[r2SCAN meta-GGA] Mo3Co3Ru2 (space group #25) (remark: doubtful; without LO-TO splitting): highest zone-center phonon frequency = 298 cm⁻¹
[PBE0] spinel-type potassium cadmium cyanide: volume = 24.8 Å³ per atom [expt.: volume = 24.06 Å³/atom (diffraction)]